How well do first-principles methods describe chromatite (CaCrO4)?

Thermal expansion at 300 K. Calculations give 8.204 10⁻⁶/K with DFT (PBEsol), 7.218 10⁻⁶/K with r2SCAN meta-GGA and 8.989 10⁻⁶/K with PET-OMAD-S (machine-learned potential). Experiment gives 20.6 10⁻⁶/K (powder, along c, 298 to 848 K, variable-temperature X-ray diffraction).

Entropy at 300 K. Calculations give 122.2 J/(K mol CaCrO4) with PET-OMAD-S (machine-learned potential), 119 J/(K mol CaCrO4) with r2SCAN meta-GGA and 121.5 J/(K mol CaCrO4) with DFT (PBEsol). Experiment gives 134 J/(mol K) (standard entropy, single crystal, 298 K) and 133.9 J/(mol K) (standard entropy, 298 K).

Formation energy. Calculations give -2.564 eV/atom with r²SCAN+rVV10, -2.527 eV/atom with WC, -2.312 eV/atom with TPSS, -2.194 eV/atom with HSE06 hybrid DFT, -2.405 eV/atom with DFT (PBE), -2.167 eV/atom with rMS-RPBEl, -2.529 eV/atom with r2SCAN meta-GGA, -2.421 eV/atom with r²SCANh, -2.696 eV/atom with DFT-LDA, -2.228 eV/atom with HSE06+D3, -2.478 eV/atom with RPBE, -2.456 eV/atom with r²SCAN+U and -2.452 eV/atom with DFT (PBEsol). Measurements give -1379 kJ/mol, or -2.382 eV/atom (formation enthalpy, tetragonal) and -1379.1 kJ/mol, or -2.3822 eV/atom (formation enthalpy, single crystal, 298 K).

Bulk modulus. Calculations give 80 GPa with r2SCAN meta-GGA, 80 GPa with r²SCAN+U, 72.9 GPa with HSE06 hybrid DFT, 75.02 GPa with PET-OMAD-S (machine-learned potential), 85 GPa with r²SCAN+rVV10 and 77.64 GPa with DFT (PBEsol). Measurements give 103.7 GPa.

Lattice constant a. Calculations give 7.26 Å with r2SCAN meta-GGA, 7.337 Å with DFT (PBE) and 7.226 Å with DFT (PBEsol). Experiment gives 7.25 Å (ZrSiO4 type).

Lattice constant c. Calculations give 6.314 Å with DFT (PBE), 6.279 Å with r2SCAN meta-GGA and 6.221 Å with DFT (PBEsol). In the lab it is 6.29 Å (chromatite).